According to DFT-PBEsol, AlB2-type YB2 (space group P6/mmm) has a cell length a of 3.273 Å, a c lattice constant of 3.823 Å, a crystallographic density Dx of 5.173 g/cm3 and a mean nearest-neighbour distance of 2.156 Å. In experiments on YB2 (P6/mmm), a = 3.304, c = 3.843 Å (polycrystal, X-ray diffraction) and the density is 5.07 g/cm³ (AlB2 type, X-ray density).

According to DFT-PBEsol, tantalum niobium carbide (TaNbC2) (space group P4/mmm) has a cell length a of 3.143 Å, a c lattice constant of 4.444 Å, a crystallographic density Dx of 11.27 g/cm3 and a mean nearest-neighbour distance of 2.222 Å.

According to DFT-PBEsol, rocksalt PbTe (space group Fm-3m) has a cell length a of 6.436 Å, a crystallographic density Dx of 8.341 g/cm3 and a mean nearest-neighbour distance of 3.218 Å. In the lab, it shows a = 6.462 Å (cubic, 299 K) and a density of 8.16 g/cm³ (altaite, 293 K).

At the DFT (r2SCAN) level, potassium tantalum oxide (K3TaO8) (space group I-42m) shows a cell length a of 6.817 Å and a c lattice constant of 7.762 Å. In experiments on it, a = 6.79, c = 7.9 Å (K3CrO8 type).

At the DFT-PBE level, Hf3ZrO8 (space group P-4m2) shows a cell length a of 3.597 Å, a c lattice constant of 10.48 Å, a crystallographic density Dx of 9.239 g/cm3 and a mean nearest-neighbour distance of 2.068 Å.

At the r2SCAN+D3(BJ) level, the point defect S_As in Sn2AsPCl2 (space group Pm) (25% S) shows a cell length a of 6.340 Å, a unit cell dimension b of 3.976 Å, a c lattice constant of 7.063 Å, an avg. dopant–NN distance (3 neighbors) of 2.559 Å and a relative change in mean atomic volume of 0.569 %.

According to DFT (r2SCAN), HfSiC2 (space group P-4m2) has a cell length a of 3.300 Å, a c lattice constant of 4.792 Å, a crystallographic density Dx of 7.337 g/cm3, a mean nearest-neighbour distance of 1.996 Å, a minimum distance from Si to its nearest neighbors of 1.949 Å and a maximum distance from Si to its first-shell neighbors of 1.949 Å.

According to DFT-PBEsol, magnesium zinc selenide (MgZnSe2) (space group R3m) has a cell length a of 4.085 Å, a c lattice constant of 20.14 Å, a crystallographic density Dx of 4.238 g/cm3 and a mean nearest-neighbour distance of 2.474 Å.